Computed values

[r2SCAN] rock-salt ScAs [Fm-3m]: room-temperature resistivity = 17.4 μΩ·cm [experiment: resistivity 219 μΩ cm (powder, 300 K, four-lead)]
[r2SCAN] LuMgIn [P-62m, no. 189]: room-temperature resistivity = 23.0 μΩ·cm
[r2SCAN] NaCl-type HfC, at a pressure of 8 GPa: room-temperature resistivity = 11.6 μΩ·cm [experiment: HfC (rock salt, Fm-3m) at ambient pressure: resistivity 45 μΩ cm]
[PBEsol] fluorite-type AuGa2: room-temperature resistivity = 9.6 μΩ·cm [experiment: resistivity 13 μΩ cm (295 K, quoted from Jan et al.)]